Formula, Space group, System, observed, Method, Result
Ti4AuZn, P4/mmm, "(110) surface, 4.2 Å film", -, DFT (r2SCAN), electronic DOS in a window of about ±0.2 eV centered on the Fermi energy 1.502 states/eV per atom
2H-NbS₂, -, "+3% uniaxial strain along [11-20], other dimensions held", -, DFT (LDA), electronic DOS in a window of about ±0.2 eV centered on the Fermi energy 0.965 states/eV per atom; strain energy per atom 9.631 meV atom⁻¹; σ_uniaxial (tensile > 0) 5.529 GPa
monoclinic TiMoSiGe₃, C2, -0.75% biaxial strain in the (010) plane, -, DFT-PBEsol, electronic DOS in a window of about ±0.2 eV centered on the Fermi energy 0.469 states/eV per atom; strain energy per atom 1.943 meV atom⁻¹; average in-plane stress (tensile positive) -2.831 GPa
orthorhombic Ta₃B₄, Immm, -, -, hybrid DFT (HSE06), electronic DOS in a window of about ±0.2 eV centered on the Fermi energy 0.220 states/eV per atom
tetragonal AlAg₅, P4/mmm, -0.75% uniaxial strain along [100], -, DFT (LDA), electronic DOS in a window of about ±0.2 eV centered on the Fermi energy 0.280 states/eV per atom; strain energy per atom 0.118 meV atom⁻¹; σ_uniaxial (tensile > 0) -0.740 GPa
orthorhombic Rh₂VTa₃, Fmm2, -, -, DFT (LDA), electronic DOS in a window of about ±0.2 eV centered on the Fermi energy 0.857 states/eV per atom
tetragonal NiVTi, I4mm, on the lattice of TiNbNi, -, DFT (LDA), electronic DOS in a window of about ±0.2 eV centered on the Fermi energy 1.073 states/eV per atom; average band velocity magnitude at E_F 2.144 10⁵ m/s
HfCoCuAl, Pmm2, on the lattice of TiCoCuAl, -, SOGGA, electronic DOS in a window of about ±0.2 eV centered on the Fermi energy 0.588 states/eV per atom; average band velocity magnitude at E_F 4.112 10⁵ m/s
L21 InPd₂Mn, -, -, "ordered moment = 4.3 μB (powder, for Mn, neutron diffraction)", LAK, electronic DOS in a window of about ±0.2 eV centered on the Fermi energy 0.395 states/eV per atom; average band velocity magnitude at E_F 8.778 10⁵ m/s; spin polarization around the Fermi energy -16.81 %; maximum spin magnetic moment on a single atom 4.191 μ_B
trigonal Zn₂AgAu₂Sr, P3̄m1, -, -, PBEsol+D3, electronic DOS in a window of about ±0.2 eV centered on the Fermi energy 0.325 states/eV per atom
tetragonal Rh₃TiSc₂, P4/mmm, "(101) surface plane, 11.9 Å film", -, DFT (r2SCAN), electronic DOS in a window of about ±0.2 eV centered on the Fermi energy 0.673 states/eV per atom
Hf4Nb4Mo, I4/mmm, +1.2% uniaxial strain along [100], -, optPBE-vdW, electronic DOS in a window of about ±0.2 eV centered on the Fermi energy 1.477 states/eV per atom